{"formula": "W2TcAsSe5", "sg": "Cm", "xc": "optB86b-vdW", "cell volume per atom [Å³ per atom]": 20.3}
{"formula": "AcPa2Pt3P3", "sg": "P-6m2", "xc": "DFT-r2SCAN", "cell volume per atom [Å³ per atom]": 20.3}
{"formula": "NaSrCu2P2", "sg": "#164", "xc": "DFT-r2SCAN", "cell volume per atom [Å³ per atom]": 19.6}
{"formula": "Sr4HgS5", "sg": "#12", "case": "non-spin-polarized", "xc": "DFT-r2SCAN", "cell volume per atom [Å³ per atom]": 27.7}
{"formula": "SeO3", "sg": "R-3c", "measured": "SeO3 (P-421c): volume 15.32 Å³/atom (diffraction)", "xc": "DFT-r2SCAN", "cell volume per atom [Å³ per atom]": 9.5}
{"formula": "La4AsP3", "sg": "#166", "xc": "r2SCANh", "cell volume per atom [Å³ per atom]": 28.4}
{"formula": "ZrMo", "sg": "Pm-3m", "xc": "optB88-vdW", "cell volume per atom [Å³ per atom]": 18.5}
{"formula": "hcp Mg", "sg": "P63/mmc", "measured": "volume 23.79 Å³/atom (diffraction)", "xc": "DFT-PBEsol", "cell volume per atom [Å³ per atom]": 22.5}
{"formula": "mercury(II) hydride", "sg": "#36", "xc": "rev-vdW-DF2", "cell volume per atom [Å³ per atom]": 17.3}
{"formula": "Cs2Pd3H2", "sg": "#166", "xc": "DFT-r2SCAN", "cell volume per atom [Å³ per atom]": 23.6}
{"formula": "Cs3SeI", "sg": "#62", "xc": "r2SCAN+rVV10", "cell volume per atom [Å³ per atom]": 55.6}
{"formula": "CaYO(BO3)", "sg": "#155", "xc": "DFT-r2SCAN", "cell volume per atom [Å³ per atom]": 12.1}
{"formula": "Al4Sb3P", "sg": "P-43m", "xc": "PBE+D3(BJ)", "cell volume per atom [Å³ per atom]": 26.7}
{"formula": "Ag2InBSe4", "sg": "#82", "xc": "r2SCANh", "cell volume per atom [Å³ per atom]": 23.4}
{"formula": "HfTaN2", "sg": "#164", "xc": "DFT-PBEsol", "cell volume per atom [Å³ per atom]": 11.2}
{"formula": "CoAl7", "sg": "#47", "case": "biaxial ε_∥ = +1%, (001) plane", "xc": "DFT-PBE", "cell volume per atom [Å³ per atom]": 15.3}
{"formula": "Cs2Pd3Se4", "sg": "Fmmm", "xc": "r2SCAN+rVV10", "cell volume per atom [Å³ per atom]": 28.2}
{"formula": "Ag17Te2", "sg": "#147", "case": "non-spin-polarized", "xc": "r2SCAN+rVV10", "cell volume per atom [Å³ per atom]": 19.5}
{"formula": "BiThTe", "sg": "#139", "xc": "DFT-PBE", "cell volume per atom [Å³ per atom]": 31.4}
{"formula": "CsRbPb2F6", "sg": "#26", "xc": "DFT-r2SCAN", "cell volume per atom [Å³ per atom]": 21.4}
{"formula": "AuC4N3", "sg": "P21/m", "xc": "r2SCAN+D4", "cell volume per atom [Å³ per atom]": 16.8}
{"formula": "CsLa2CuSe6", "sg": "#15", "xc": "r2SCAN+rVV10", "cell volume per atom [Å³ per atom]": 29.5}
{"formula": "InB2N2P", "sg": "#119", "xc": "DFT-PBEsol", "cell volume per atom [Å³ per atom]": 10.7}
{"formula": "Mg4Te3Se", "sg": "#8", "xc": "DFT (LDA)", "cell volume per atom [Å³ per atom]": 30.4}
{"formula": "LiFeAl2", "sg": "P4/mmm", "xc": "DFT-r2SCAN", "cell volume per atom [Å³ per atom]": 13.4}
{"formula": "body-centered cubic vanadium metal", "case": "under an applied pressure of 12 GPa", "measured": "V (Im-3m) at ambient pressure: volume 13.85 Å³/atom (diffraction)", "xc": "DFT-PBEsol", "cell volume per atom [Å³ per atom]": 12.3}
{"formula": "K4I3Cl", "sg": "#221", "xc": "DFT-PBE", "cell volume per atom [Å³ per atom]": 43.4}
{"formula": "Cr3TeBr4Cl3", "sg": "#156", "xc": "r2SCAN+rVV10", "cell volume per atom [Å³ per atom]": 25.4}
{"formula": "lithium metaborate", "sg": "#152", "measured": "LiBO2 (P21/c): volume 9.26 Å³/atom (diffraction)", "xc": "DFT-r2SCAN", "cell volume per atom [Å³ per atom]": 7.0}
{"formula": "Hf4O5N2", "sg": "Cm", "xc": "DFT-HSE06", "cell volume per atom [Å³ per atom]": 14.0}
{"formula": "Y3Th2Si3", "sg": "P63/mcm", "xc": "DFT-r2SCAN", "cell volume per atom [Å³ per atom]": 26.0}
{"formula": "dimagnesium silicide", "sg": "#225", "measured": "volume 21.34 Å³/atom (diffraction)", "xc": "DFT-PBEsol", "cell volume per atom [Å³ per atom]": 21.1}